Calculated properties

β-calcium tetraborate, T = 600 K; r2SCAN meta-GGA; wavenumber below which modes carry 50% of the heat in a polycrystal with 100 nm grains: 269 cm-1; wavenumber below which modes carry 90% of the heat in a polycrystal with 100 nm grains: 737 cm-1
tetrapalladium sulfide (space group P-421c); MS0 (remark: doubtful: it includes the strain energy of another functional's geometry); formation enthalpy: -0.1 eV atom⁻¹ [experimental value: formation enthalpy = -67 kJ/mol, or -0.139 eV/atom (298 K)]
MgCo4(P2O7)4 (space group P1); r2SCAN+U; EFG V_zz (Mg): -2.33 ×10²¹ V/m²; η of the EFG at Mg: 0.54; magnitude of C_Q(Mg): 11.2 MHz; highest Mg NQR frequency: 3.19 MHz
LaCu2 (space group I41/amd); r2SCAN meta-GGA; volume per atom: 21 A^3/atom [experimental value: LaCu2 (P6/mmm): volume = 20.81 Å³/atom (diffraction)]
In2TeS4 (space group I4/m), CB electrons; HSE06 + spin-orbit coupling; maximum S²σ/τ at 300 K: 8.9 ×10¹⁰ W/(m K² s); maximum S²σ/τ at 600 K: 22 ×10¹⁰ W/(m K² s); maximum S²σ/τ at 900 K: 34 ×10¹⁰ W/(m K² s)
Sr2IrPt3Sn4 (space group P-4m2); r2SCAN meta-GGA; DOS at E_F with SOC: 0.51 per eV per atom
(001)-oriented SrPtGe3 surface (space group I4mm), Sr-terminated, with Ge beneath and, on the other side, Pt-terminated, with 2 Ge beneath; r2SCAN meta-GGA; surface energy averaged over both terminations: 1.13 J m⁻²; average isotropic surface stress (positive = tensile): -0.1 N/m
Ge28Te72 glass; r2SCAN with HSE06's shift (remark: a learned potential made the glass); n (λ = 1550 nm): 4.668
PdCuAl2 (space group Fm-3m); SevenNet-0 (machine-learned potential); formation enthalpy: -0.6 eV atom⁻¹
Hf2NiC (space group Cmcm); r2SCAN meta-GGA; σ_abs/V for a small spherical nanoparticle in water at λ = 400–700 nm: 14 μm²/μm³; σ_abs/V for a small spherical nanoparticle in water at λ = 700–1350 nm: 6.5 μm²/μm³
KRbI2O6 (space group Pm); HSE12s; lowest zone-center optical phonon frequency (negative if imaginary): -48.80 cm-1
Cs2Mo15S19 (space group R-3c); r2SCAN meta-GGA; Fermi-level DOS projected onto Mo 4d orbitals (per eV per Mo atom): 0.63; Fermi-level DOS projected onto S 3p orbitals (per eV per S atom): 0.22